* tetragonal Sc2MgH2 [I4/mmm]: DFT (r2SCAN) calculated bandgap 0.00 eV
* trigonal Rb2NaY(BO3)2 [P-3m1]: HSE06, of the electrons alone, at long wavelengths birefringence magnitude 0.092, index of refraction 1.657
* trigonal BiTaTe2Se2 [P3m1]: PBE+D3(BJ) density of states within about 0.2 eV of the Fermi energy 0.727 states/eV per atom
* wurtzite zinc(II) sulfide, (0001) biaxial strain, ε = -1%: Stillinger-Weber (force field) strain energy per atom 1.460 meV per atom, average in-plane stress (σxx + σyy)/2 (tensile > 0) -1.243 GPa
* trigonal zinc germanium nitride [P3m1]: DFT (PBEsol) formation energy from the elements -0.31 eV/atom
* cubic zirconium trialuminide [Pm-3m], at the lattice parameters of ZrIr3: DFT (PBEsol) average nearest-neighbor distance ⟨dNN⟩ 2.781 Å, average Al-site bond length (12 nearest neighbors) 2.781 Å
* K2Te [Fm-3m]: DFT (PBE) average electron effective mass 0.29 mₑ
* orthorhombic LaPb2TaO6 [Amm2]: DFT (PBE) average electron effective mass 0.56 mₑ
* monoclinic calcium pentafluoroaluminate [P2_1/m]: DFT (r2SCAN) formation energy from the elements -4.00 eV/atom
* delta-YH2 [Fm-3m], (331) surface: DFT (PBE) specific surface energy 1.03 J/m²
* tetragonal ordered Ta0.5Nb0.5P [P4/mmm]: optB88-vdW (remark: doubtful) average Fermi velocity 6.284 10⁵ m/s
* tetragonal Ba3La2Al2O7(O2)2 [I4/mmm]: DFT (r2SCAN) energy above the lowest-energy combination of other phases 47 meV per atom
* CsCo2F6 [Fd-3m]: a test of r2SCAN's magnetic order (no splitting calculated) HSE06 mean altermagnetic band splitting 0.000 eV
* hexagonal LaAuSn [P6_3/mmc]: DFT (r2SCAN) calculated bandgap 0.00 eV
* wurtzite CuCl [P63mc]: DFT (PBE) mean atomic volume 20.1 Å³/atom; vs lab value: volume 21.25 Å³/atom (diffraction)
* hcp magnesium metal [P6_3/mmc]: PBE+D3 product of resistivity and electron mean free path along the c direction 9.199 10⁻¹⁶ Ω m²